Mo₄CuGeC₂ (space group P6̄m2) | MS-B86bl | atomic volume: 13 Å^3/atom
La₃Pd₃Zn₈ (space group Immm) | DFT (r2SCAN) | atomic volume: 19 Å^3/atom
Ag₁₅CuCd₈Ge₈Se₃₂ (space group P1) | HSEsol | atomic volume: 26 Å^3/atom
C2H6Se6 (space group P21/c), at 4 GPa | HSE06+D3(BJ) | atomic volume: 14 Å^3/atom
LiAsO2 (space group P21/c) | r²SCAN+rVV10 | atomic volume: 13 Å^3/atom
Y2ZrC3 (space group C2/m) | BEEF-vdW | atomic volume: 15 Å^3/atom
V₅O₁₂ (space group C2) | r²SCAN+U | atomic volume: 14 Å^3/atom
Sr2AlS8O28 (space group P21/c) | DFT (r2SCAN) | atomic volume: 14 Å^3/atom
Zn6S4SeTe (space group P3m1) | Stillinger-Weber (force field) | atomic volume: 22 Å^3/atom
Al₂P₂Se₅S (space group Cm) | r²SCAN+D3(BJ) | atomic volume: 25 Å^3/atom
Co₂PdNi₅ (space group R3m) | EAM (force field) | atomic volume: 12 Å^3/atom
Ca₂BiSbO₆ (space group R3̄) | PBEsol+D3(BJ) | atomic volume: 14 Å^3/atom
Cs₂LaRuO₆ (space group Fm3̄m) | SCAN | atomic volume: 16 Å^3/atom
Ni₅CuIn₉ (space group P31m) | DFT (r2SCAN) | atomic volume: 18 Å^3/atom
In₃GaSe₂S₂ (space group Cm) | HSE06+D3(BJ) | atomic volume: 23 Å^3/atom
CaZrNbIr₂ (space group I4̄m2) | DFT (r2SCAN) | atomic volume: 21 Å^3/atom
Er₂NCl₃ (space group C2/m) | r²SCAN+rVV10 | atomic volume: 21 Å^3/atom
CuAgZnBr₄ (space group P1), ordered P1 structure with 50% unlike-atom pairs | DFT-PBEsol | atomic volume: 26 Å^3/atom
ZrTiGe₄ (space group F222), (1+1) SL | DFT (r2SCAN) | atomic volume: 17 Å^3/atom
GeSi13 (space group Cm), -1.6% uniaxial strain along [010] | Tersoff (force field) | atomic volume: 20 Å^3/atom
Ba₃Sr₆Ca₂ (space group C2/m) | DFT (r2SCAN) | atomic volume: 57 Å^3/atom
C₈H₁₂NO₅PS₂ (space group P2₁/m) | r²SCAN+rVV10 | atomic volume: 10 Å^3/atom
Mn₂Co₂Al₇ (space group C2/m) | DFT (r2SCAN) | atomic volume: 14 Å^3/atom
cubic potassium metatantalate | DFT (r2SCAN) | atomic volume: 13 Å^3/atom [observed: volume 12.69 Å³/atom (298 K, diffraction)]